When Y4CuTe3 (Cmmm, no. 65) is calculated with r²SCAN+rVV10, the theoretical band gap with spin-orbit coupling is 0.00 eV.

We ran HSE06 hybrid DFT on Mg2GaPN4 (Pmn21, no. 31) and found that its formation energy is -0.87 eV/atom.

When Ca2Ru5B4 (Fmmm, no. 69) is calculated with r2SCAN meta-GGA, the theoretical band gap is 0.00 eV.

When CsCl-type LaAg (Pm-3m, no. 221) is calculated with revPBE, the formation energy is -0.27 eV/atom.

We ran r2SCAN meta-GGA on the (100) surface of YAsP4 (P21/m) (ending in Y over As) and found that its theoretical gap at face is 0.11 eV.

We ran HSE06 hybrid DFT on SrLa2S2H4 (I4/mmm, no. 139) (lattice fixed to that of SrAc2S2H4) and found that its mean distance to the nearest neighbour is 2.662 Å and its mean distance from the La site to its 4 nearest neighbours is 2.620 Å.

When electrons in Si(PO4)(OH) (C2/c) is calculated with HSE06 + SOC, the highest power factor over relaxation time (300 K) is 2.9 ×10¹⁰ W/(m K² s), the highest power factor over relaxation time (600 K) is 8.0 ×10¹⁰ W/(m K² s) and the highest power factor over relaxation time (900 K) is 14 ×10¹⁰ W/(m K² s).

We ran DFT (PBEsol) on Au (biaxial ε∥ = +1.5%, (111) plane) (remark: doubtful) and found that its energy relative to the unstrained cell is 2.641 meV/atom.

When Ca2Zn2Al3 (C2/m, no. 12) is calculated with r2SCAN meta-GGA, the theoretical band gap is 0.00 eV.

We ran r2SCAN meta-GGA on NbS (Cm, no. 8) and found that its absorption of a small sphere in water (400 to 700 nm) is 11 μm²/μm³ and its absorption of a small sphere in water (700 to 1350 nm) is 3.1 μm²/μm³.

When NiRh5Zn4 (P4/mmm, no. 123) is calculated with r2SCAN meta-GGA, the resistivity times mean free path along worst axis is 15.9 ×10⁻¹⁶ Ω m² and the spin polarisation of current is 13 %.

We ran r2SCAN meta-GGA on Mg4AuGa (R-3m, no. 166) and found that its mean Bader basin volume (Mg) is 8.1 Å³, its mean Bader basin volume (Au) is 50.3 Å³ and its mean Bader basin volume (Ga) is 49.3 Å³.

When Ba3Mg2Sb4 (C2/m, no. 12) (T = 600 K) is calculated with r²SCAN+rVV10 (remark: metallic, and in good metals electrons carry most of the heat; the lattice part leaves out scattering by electrons, so may be too high), the lattice thermal conductivity (a) is 0.94 W/(m K), the lattice thermal conductivity (b) is 1.2 W/(m K) and the lattice thermal conductivity (c) is 0.91 W/(m K).

We ran r²SCAN+rVV10 shifted to the HSE06 gap on NaAs4O6At (P6/mmm, no. 191) and found that its refractive index at long wavelengths is 2.14, its electronic permittivity is 4.56, its refractive index at 589 nm is 2.24, its birefringence at long wavelengths is 0.164, its birefringence at 589 nm is 0.202 and its Abbe number is 15.

When HfRhIrIn (F-43m, no. 216) is calculated with r2SCAN meta-GGA, the volume is 16.9 Å³/atom.

We ran r2SCAN meta-GGA on Sc2ZnAl2 (C2/m, no. 12) and found that its field gradient Vzz (Zn) is 4.17 ×10²¹ V/m², its field gradient's asymmetry (Zn) is 0.14, its quadrupole coupling size (Zn) is 12.3 MHz and its highest NQR line (Zn) is 3.67 MHz.

When N incorporated on the O sublattice in enstatite (MgSiO3) (Wyckoff 8c, x = 0.17, y = 0.2, z = 0.72, in the chemical potential limit that most favors the defect) is calculated with r²SCAN with HSE06 band edges (remark: further charges may be stable), the formation energy with Fermi level at valence band top (charge 0) is 2.26 eV and the formation energy with Fermi level at valence band top (charge -1) is 5.08 eV.

We ran r2SCAN meta-GGA on BaBiO3 (R3, no. 146) and found that its volume is 18.2 Å³/atom. As measured, BaBiO3 (C2/m) has a volume of 16.35 Å³/atom (diffraction).

We ran r2SCAN meta-GGA on Au5InSb (P4/mmm, no. 123) and found that its phonon-limited resistivity at 300 K is 23.4 μΩ cm.

When BaGaAsO (P63mc, no. 186) is calculated with r2SCAN meta-GGA, the largest Pockels coefficient is 1.46 pm/V, the largest n3r is 17.8 pm/V and the largest n3r over the permittivity along the field is 1.65 pm/V.

We ran AM05 on CsH2PO4 (P21/m, no. 11) and found that its theoretical band gap is 5.31 eV.

We ran r²SCAN+rVV10 on Sr2LaTe3 (P-3m1) and found that its band centre from the Fermi level (filled shells, Te 5p) is -3.64 eV.

When tetragonal Sn(110)/cubic Po(100) is calculated with r²SCAN+rVV10, the work of separation is 0.822 J/m², the shortest distance across is 3.05 Å and the contact potential is -0.0755 eV.

We ran DFT (PBEsol) on Ti3NbMn4 (Pmmm, no. 47) (+4.5% shear, axes [010] and [100]) and found that its density of states within about 0.2 eV of the Fermi level is 0.919 states/eV per atom, its energy relative to the unstrained cell is 4.589 meV/atom and its shear stress is 2.599 GPa.

When HgAsAlSeTe3 (P1, no. 1) is calculated with DFT (PBEsol), the transverse speed of sound in a polycrystal is 1.284 km/s and the elastic Debye temperature is 137.6 K.

We ran r2SCAN meta-GGA on the La3Pd4Si4 (100) surface (Immm, no. 71) (top layer La3Pd4Si4, then La3Pd4Si4) and found that its work function is 3.71 eV.

We ran r²SCAN with hybrid band edges on the 4H-SiC/a-Al0.9Sc0.1O1.5 interface (remark: a learned potential made the glass; this method failed a lab check: barrier for electrons) and found that its electron barrier is 1.114 eV.

We ran r2SCAN meta-GGA on TiW (Pmmn) and found that its states at the Fermi level is 0.98 per eV per atom.

When α-Ga2O3 (R-3c, no. 167) (T = 300 K) is calculated with r2SCAN meta-GGA, the cubic forces at classical thermal displacements percent of harmonic is 13, the four phonon percent of heat carrying phonons scattering is 5 and the tunnelling percent of conductivity is 4.

We ran r2SCAN meta-GGA on MgFe2As2 (P-4m2) and found that its theoretical band gap is 0.50 eV.

We ran r2SCAN meta-GGA on Co2Cu2Ni3 (Cm, no. 8) and found that its net magnetic moment is 0.80 μB/atom.

When TaSiTe (P4/nmm) is calculated with HSE06 hybrid DFT, the theoretical band gap with spin-orbit coupling is 0.00 eV.